| formula | symmetry | system | method | lattice thermal conductivity along the most conductive direction at 300 K (dispersion-corrected r2SCAN) [W/(m K)] | directionally averaged lattice thermal conductivity κ_l at 300 K for a monoisotopic composition (Peierls–Boltzmann equation, r2SCAN) [W/(m K)] | four-phonon scattering rate of heat-carrying phonons normalized to their total rate at 300 K (Boltzmann equation, r2SCAN functional) [%] | phonon MFP at 50% of cumulative κ_L at 300 K from the Boltzmann transport equation with r2SCAN [nm] | a-axis lattice thermal conductivity at 300 K (r2SCAN, phonon BTE) [W/(m K)] | κ_ph(300 K) parallel to b from the Peierls–Boltzmann equation at the r²SCAN level [W/(m K)] | observed |
|---|---|---|---|---|---|---|---|---|---|---|
| SbSiTe3 | R-3 | temperature: 300 | r2SCAN+rVV10 | 2.8 | 2.16 | 7.0 | 38.4 | 2.77 | 2.77 | thermal conductivity 1 W/(m K) (polycrystal, 310 K, less the electrons' part) |